Calculated properties

Compound; Space group; Case; Functional; Volume [Å³ per atom]; expt.
La2ScSn2; Immm; -; SevenNet-l3i5 (machine-learned potential); 31.2; -
PbBi7O8Cl8; P4mm; -; HSE06+D3; 18.2; -
Cu₄Cd₂Ge₂SeSTe₆; Cm; (001) in-plane biaxial strain of -1.5%; HSE06 hybrid DFT; 26.3; -
Sb₈Te₉; R3̄m; -; r2SCAN+rVV10; 32.5; volume 31.85 Å³/atom (293 K, diffraction)
GaHf3N2; P-6m2; -; r2SCAN meta-GGA; 14.1; -
Cd₄BeS₅; R3m; -; DFT (PBEsol); 22.6; -
BiCo₂O₆; P3̄1m; -; r2SCAN+U; 10.2; -
Sc₄NO₃; Pm3̄m; -; DFT (PBEsol); 10.8; -
IrMo₂O₆; P4₂/mnm; -; SCAN; 10.9; -
Zr₂HfC₂N; P3̄m1; -; PET-OMAD-S (machine-learned potential); 12.3; -
RbAuC₂; P4₂/mmc; -; HSE06 hybrid DFT; 28.1; -
In₄PAs₃; C2/m; -; PET-OMat-S (machine-learned potential); 23.1; -
C₃H₆N₈; P1̄; at 0.5 gigapascals; r2SCAN+rVV10; 8.1; C3H6N8 (P-1) at ambient pressure: volume 8.57 Å³/atom (150 K, diffraction)
BaScAu₂Ga₂; P3̄m1; -; BEEF-vdW; 24.0; -
CdMgZn₃O₅; P1; -1.2% [010] uniaxial strain; HSE06 hybrid DFT; 12.7; -
KMnZrSe₃; Cmcm; -; r2SCAN+rVV10; 24.7; -